We ran DFT-HSE06 on the (100) face of cubic C (carbon) (Fd-3m, cubic) (C-terminated, with C beneath, from the bulk band edges) and found that its E_vac − E_VBM is 6.50 eV. Experimentally, it has a surface ionisation energy of 5.33 eV (diamond, single crystal, (100) face, 2x1 reconstruction).
We ran DFT-r2SCAN on orthorhombic CoLa2Sn4 (Amm2, orthorhombic) and found that its cobalt electric field gradient (V_zz) is 3.01 ×10²¹ V/m², its η of the EFG at Co is 0.57, its Co quadrupolar coupling constant C_Q (absolute value) is 30.5 MHz and its max. NQR freq. (Co) is 6.33 MHz.
We ran DFT-HSE06 on tetragonal O4PdRa2 (I4/mmm, tetragonal) and found that its theoretical energy gap is 0.00 eV.
We ran r²SCAN with HSE06 band edges on the v_O defect in monoclinic BaO9RbScSi3 (P2_1/c, monoclinic) (Wyckoff 4e, fractional coordinates (0.1, 0.71, 0.0), defect formation energy minimized over allowed chemical potentials) (remark: further charges may be stable) and found that its defect formation energy of the +1 charge state for E_F at the valence band edge is -2.19 eV and its defect formation energy of the 0 charge state for E_F at the valence band edge is 1.19 eV.
We ran DFT-r2SCAN on a (211)-oriented Cu3Au-type PbPt3 surface and found that its surface energy per unit area is 1.20 J/m².
When amorphous Al2O3 with a Ni3Hf metal gate is calculated with r²SCAN with HSE06 band edges (remark: a learned potential made the glass; doubtful), the hole barrier height is 4.445 eV.
When hexagonal Fe3Ge2La (P6_3/mmc, hexagonal) is calculated with DFT-r2SCAN, the incompressibility is 103 GPa.
We ran r²SCAN+U on monoclinic MoNbO6Sr2 (P2_1/c, monoclinic) and found that its largest sphere-integrated spin magnetic moment is 1.64 Bohr magnetons, its splitting between spin-up and spin-down bands averaged over the top 1 eV of filled states is 0.009 eV, its avg. spin splitting (CBM to CBM + 1 eV) is 0.013 eV and its energy by which the best altermagnetic configuration is favored over the best non-altermagnetic one is 0.6 meV per magnetic atom.
We ran DFT-r2SCAN on GdScO3 (P63cm) and found that its atomic volume is 13.8 Å³ per atom. In the lab, GdScO3 (Pnma) shows a volume of 12.47 Å³/atom (diffraction).
When monoclinic CaNa2SSnTe3 (Cm, monoclinic) (+3% biaxial strain in (100), no Poisson relaxation) is calculated with DFT-r2SCAN, the theoretical min. direct gap is 1.368 eV.
We ran r²SCAN+DMFT at 600 K with a fixed double counting, paramagnetic on orthorhombic AlV (Cmmm, orthorhombic) and found that its charge gap of the paramagnetic DMFT solution is 0.0 eV, its DMFT mass renormalization is 1.29, its Sommerfeld constant per formula unit calculated within DMFT is 3.7 mJ/(mol K²), its maximum root-mean-square z component of the instantaneous local moment in DMFT is 1.84 Bohr magnetons and its largest long-lived local moment of the paramagnet along a single axis from dynamical mean-field theory is 0.23 Bohr magnetons.
We ran DFT-r2SCAN on zinc-blende magnesium telluride and found that its shear modulus is 14 GPa and its Young's modulus of elasticity is 36 GPa.
When AgIn17Ga11 (Cm) is calculated with DFT-r2SCAN, the theoretical energy gap is 0.00 eV.
When tetragonal FeNi2Ti (I4/mmm, tetragonal) is calculated with DFT-r2SCAN (remark: doubtful), the density of states N(E) averaged over approximately E_F ± 0.2 eV is 0.479 states/eV per atom, the mean Fermi velocity ⟨v_F⟩ is 4.318 10⁵ m/s, the spin polarization ratio near the Fermi energy is -36.05 %, the Voigt–Reuss–Hill shear modulus is 90.23 GPa, the Hill Young's modulus E_H is 232.5 GPa and the C11 is 240.1 GPa.
We ran r²SCAN+rVV10 on monoclinic AgBiCa2Se4 (P2/m, monoclinic) and found that its E_above_hull is 81 meV atom⁻¹, its atomisation energy per atom is 3.87 eV atom⁻¹, its crystallographic density D_x is 5.83 g cm⁻³ and its formation energy with SOC is -1.212 eV atom⁻¹.
We ran PET-OMat-S (machine-learned potential) on orthorhombic Ge2Pd5Sr (Immm, orthorhombic) (remark: without LO-TO splitting) and found that its top zone-centre optical mode is 241 cm⁻¹.
When trigonal ordered Zr0.75Ti0.25As (P3m1, trigonal) is calculated with vdW-DF3-opt1, the formation energy from the elements is -1.14 eV atom⁻¹.
We ran r²SCAN+U+rVV10 on triclinic Br8KPb2Ti (P-1, triclinic) and found that its E_above_hull is 48 meV atom⁻¹, its crystallographic density D_x is 5.06 g cm⁻³ and its formation energy with SOC is -1.255 eV atom⁻¹.
We ran r²SCAN + SOC on free holes in delta-tantalum oxynitride and found that its peak relaxation-time-normalized power factor at room temperature is 6.9 ×10¹⁰ W/(m K² s), its peak relaxation-time-normalized power factor at 600 K is 26 ×10¹⁰ W/(m K² s) and its peak relaxation-time-normalized power factor at 900 K is 52 ×10¹⁰ W/(m K² s).
When orthorhombic B2HfNb (Amm2, orthorhombic) is calculated with DFT-PBEsol, the electron-phonon mass enhancement parameter λ is 0.300 and the conduction-electron mean free path at room temperature is 9.668 nm.
We ran PET-OMat-S (machine-learned potential) on orthorhombic HgIn4Te3 (Pmmm, orthorhombic) and found that its atomic volume is 31.0 Å³ per atom.
We ran DFT-r2SCAN on Ce4NpO10 (I4/mmm) and found that its electron effective mass is 21.00 m_e.
When orthorhombic Ba5F2N4Zr (Amm2, orthorhombic) is calculated with r²SCAN + SOC, the SOC-induced valence-band spin splitting is 5 meV and the energy separation of the spin-split conduction bands is 0.00 meV.
When monoclinic CaO6W2 (C2/m, monoclinic) (T = 300 K) is calculated with r²SCAN+U, the third- to second-order force ratio F_3/F_2 in percent at classical thermal displacements is 15, the percentage contribution of four-phonon processes to the scattering of heat-carrying phonons is 5 and the percentage of lattice thermal conductivity from wave-like tunnelling is 4.